PdHg$_{2}$Rb$_{2}$Br$_{8}$ (space group C2/m) by r2SCAN+rVV10 shifted to the HSE06 gap -> E$_{onset}$ (direct absorption, α = 1/μm) 2.83 eV, theoretical E$_{onset}$ − E$_{g}$ 0.07 eV, E$_{onset}$ (direct absorption, α = 10/μm) 3.73 eV, direct absorption coefficient at 589 nm 0.00 per μm, limiting efficiency of a 0.5-micrometre-thick solar cell based on the direct absorption spectrum 4.9 %
PtNbHf$_{2}$ (space group P4/mmm) by r2SCAN -> optical dielectric constant (real part, 633 nm) -7.2, ε″(633 nm) 22
C15H14O5S (space group P-1) by r2SCAN+rVV10 -> per-atom electron population of the occupied S(3p) states 1.4, centre of gravity of the occupied S 3p states with respect to the top of the valence band -7.50 eV
1T-platinum disulfide by r2SCAN+rVV10 -> direction-averaged coefficient of linear thermal expansion (CLTE) at room temperature 11.0 10⁻⁶/K, coefficient of thermal expansion at room temperature in the full quasiharmonic approximation 12.1 10⁻⁶/K, Gruneisen constant at room temperature 0.39, thermal pressure coefficient γ$_{V}$ at room temperature 0.75 MPa/K, zero-point lattice expansion ΔV/V 0.47 % of volume, equilibrium volume at room temperature 18.90 Å3/atom [experiment: linear thermal expansion coefficient = 37 10⁻⁶/K (Cd(OH)2 type, powder, along c, 293 to 523 K, high-temperature X-ray diffraction), volume = 18.26 Å³/atom (diffraction)]
Bi$_{8}$PtPd$_{8}$Y$_{7}$ (space group R3m) by r2SCAN -> atomic volume 25 Å3/atom
AcGaCs$_{2}$I$_{6}$ (space group C2/m) by r2SCAN+rVV10 -> theoretical direct band gap with SOC 3.00 eV
Cu$_{2}$LaAs$_{2}$ (space group P4/nmm) by r2SCAN -> atomic volume 18 Å3/atom
magnesium tetraborate (210) (space group Cmcm), BO (out of B$_{3}$O$_{6}$) termination above BO, B$_{2}$O$_{5}$ (out of B$_{3}$O$_{6}$) and Mg by r2SCAN -> out-of-plane displacement of outer boron atoms (positive away from the slab centre) -0.27 Å, out-of-plane displacement of outer oxygen atoms (positive away from the slab centre) 0.02 Å